DFT results

When BaMg30MnO32 (space group P4/mmm, No. 123) is calculated with HSE06, the highest Mn on-site moment magnitude within atom-centered spheres is 4.20 μ_B.
When Lu2O3 (Ia-3) is measured, the bulk modulus is 161 GPa (powder, sonic resonance). When Lu2O3 (space group Ia-3) is calculated with vdW-DF3-opt2, the compression modulus is 157 GPa.
Measurements on SiF4 (cubic, I-43m) at ambient pressure find a density of 2.12 g/cm³. When SiF4 (space group I-43m, No. 217) (under 2 GPa pressure) is calculated with r2SCAN+D3(BJ), the theoretical density is 2.688 g cm⁻³, the nearest-neighbor distance averaged over all atoms is 1.565 Å and the average distance from the Si site to its 4 nearest neighbors is 1.565 Å.
We ran HSE06 on Ni11Fe2O14 (space group P-1, No. 2) and found that its theoretical band-gap energy is 3.10 eV.
When Ca2PtO4 (space group Pbam) is calculated with r2SCAN+SOC (remark: The undoped crystal's own electrons and holes change the coefficient by 10 μV/K or more up to 10¹⁸ per cm³ at 900 K, and the second set's often at heavier doping and lower temperature too. Those values hang on the gap, and on giving electrons and holes the same relaxation time. r2SCAN usually makes a gap too narrow. HSE06 gives these bands a gap of 2.85 eV), the equilibrium electron-hole pair density of the undoped crystal at 900 K is 8.6e+16 cm⁻³.
When ZrNiAl2 (space group R-3m, No. 166) is calculated with r2SCAN, the real part of the dielectric function at 633 nm is 4.3 and the imaginary part of the dielectric constant at a wavelength of 633 nm is 18.
When CsAuS2O8 (space group P-1, No. 2) is calculated with MACE-MPA-0 (machine-learned potential), the enthalpy of formation is -1.41 eV atom⁻¹.
When Tl2Y2PaS6 (space group C2/m, No. 12) is calculated with r2SCAN+rVV10, the net magnetic moment μ is 0.09 μ_B/atom.
When Ti substituting for Rh in AcRhH6 (space group R-3m) (1 in 4) is calculated with r2SCAN+rVV10, the substitution energy E_sub is 2.07 eV.
We ran r2SCAN on KBC4O8 (space group Cmcm, No. 63) and found that its C44 is 7.4 GPa, its C55 is 2.0 GPa and its C66 is 3.5 GPa.
When CuAgP2N4 (space group I-4) (1 + 1 superlattice) is calculated with PBEsol, the average volume per atom is 10.2 Å3/atom.
When BaPdPtGa2 (space group P4/nmm, No. 129) is calculated with r2SCAN, the colour parameter L* is 82, the CIE a* is -4, the b* is 14 and the chroma C* is 15.
When ScAgZnIn (space group F-43m, No. 216) is calculated with r2SCAN, the ε″ (interband, 0.5 eV) is 6.8, the ε″ (interband, 0.75 eV) is 8.3, the ε″ (interband, 1 eV) is 11, the ε″ (interband, 1.25 eV) is 13, the ε″ (interband, 1.5 eV) is 27 and the ε″ (interband, 2 eV) is 22.
We ran r2SCAN on Ba2Mg7H18 (space group P-1, No. 2) and found that its energy separation ΔE to the next valence band is 0.02 eV.
We ran WC on Co3PdTe8 (space group C2/m) (-0.8% uniaxial strain along [010]) and found that its density of states within about 0.4 eV of the Fermi energy is 0.588 states/eV per atom.
We ran r2SCAN on V4BC2 (space group Cmcm) and found that its main component V_zz of the EFG tensor at B is 0.50 ×10²¹ V/m², its B quadrupolar asymmetry parameter η_Q is 0.41, its magnitude of C_Q(B) is 0.494 MHz, its max. NQR freq. (B) is 0.254 MHz, its main component V_zz of the EFG tensor at C is -0.80 ×10²¹ V/m² and its C quadrupolar asymmetry parameter η_Q is 0.40.
We ran r2SCAN on Sc2MgN (space group Cmcm, No. 63) and found that its Drude plasma frequency is 2.99 eV, its root-mean-square Fermi velocity is 3.10 ×10⁵ m/s, its resistivity–mean free path product (ρλ) is 19.0 ×10⁻¹⁶ Ω m², its min. plasma freq. is 1.48 eV, its ħω_p (max) is 3.82 eV and its ρλ product along the best axis is 12.3 ×10⁻¹⁶ Ω m².
We ran HSE06 on SrYAgF6 (space group P-31c, No. 163) and found that its theoretical minimum direct energy gap is 5.19 eV and its theoretical fundamental gap including spin–orbit effects is 5.11 eV.
We ran r2SCAN+rVV10 on Ra3TiS5 (space group I4/mcm) (at 300 K) and found that its lattice contribution to the thermal conductivity along a within one grain of size 100 nm is 0.75 W/mK, its lattice thermal conductivity along the b axis within a single 100 nm grain is 0.75 W/mK and its intragranular κ_lat along the c axis (grain size 100 nm) is 0.73 W/mK.
When Y4CN(011) (space group Imma, No. 74) (terminated by C over 3 Y) is calculated with r2SCAN, the workfunction is 4.10 eV.
We ran LDA on cubic HfO2 and found that its minimum optical phonon frequency ω_min at the Γ point (imaginary modes negative) is 251.6 cm^-1.
When a two-dimensional (2D) nanosheet of ordered HfS1.5Se0.5 (space group P-3m1, No. 164) (2-layer) is calculated with rev-vdW-DF2, the theoretical band-gap energy is 0.83 eV.
We ran r2SCAN+U on Cu3VO6 (space group Cmc2_1, No. 36) and found that its maximum zone-center phonon frequency without the nonanalytic correction is 961 cm^-1, its fraction of the total IR intensity in the strongest line is 28 %, its I_IR of the most intense line is 1903 km/mol per formula unit, its summed intensity of all IR-active modes per unit volume is 54.59 km/mol per Å³ and its strongest IR peak wavenumber is 659 cm^-1.
When LaZn2AlSi (space group Imm2, No. 44) is calculated with r2SCAN, the main component V_zz of the EFG tensor at La is 5.71 ×10²¹ V/m², the La quadrupolar asymmetry parameter η_Q is 0.05, the magnitude of C_Q(La) is 28.5 MHz, the max. NQR freq. (La) is 6.10 MHz, the main component V_zz of the EFG tensor at Al is -1.92 ×10²¹ V/m² and the Al quadrupolar asymmetry parameter η_Q is 0.84.
When Ta2NiGe (space group P2_1/m, No. 11) is calculated with r2SCAN, the magnitude of C_Q(Ge) is 7.97 MHz and the max. NQR freq. (Ge) is 1.33 MHz.
We ran r2SCAN on NaSrBO3 (space group P2_1/c, No. 14) and found that its first-neighbor distance r(B–O) is 1.38 Å, its first-neighbor distance r(Na–O) is 2.28 Å and its first-neighbor distance r(Sr–O) is 2.59 Å.
We ran r2SCAN on Ag4Cl2F3 (space group C2/c, No. 15) and found that its enthalpy of formation is -0.94 eV atom⁻¹.
When Ca3LaAg2 (space group Pmc2_1, No. 26) is calculated with r2SCAN, the Drude plasma frequency is 2.02 eV, the root-mean-square Fermi velocity is 2.14 ×10⁵ m/s, the resistivity–mean free path product (ρλ) is 27.9 ×10⁻¹⁶ Ω m², the min. plasma freq. is 1.70 eV, the ħω_p (max) is 2.39 eV and the ρλ product along the best axis is 21.8 ×10⁻¹⁶ Ω m².
We ran r2SCAN+rVV10 on ThSi(130) (space group Cmcm, No. 63) and found that its surface energy per unit area is 1.51 J/m².
We ran r2SCAN on CsCuO2 (space group Cmcm, No. 63) (temperature: 300 K) and found that its percentage ratio of third-order to harmonic forces under classical thermal sampling is 17, its 100 × τ_4ph⁻¹/τ_total⁻¹ for heat-carrying modes is 18 and its 100 × κ_C/(κ_P + κ_C) is 6.
When Ge2LaNbO6 (space group R3, No. 146) is calculated with HSE06, the average electron effective mass is 2.71 m0.
We ran MACE-MPA-0 (machine-learned potential) on PtRhSi (space group F-43m, No. 216) and found that its longitudinal sound velocity v_l (polycrystalline) is 5.067 km/s, its transverse acoustic velocity v_T in polycrystalline form is 2.543 km/s and its Debye temperature Θ_D from the average sound velocity is 343.8 K.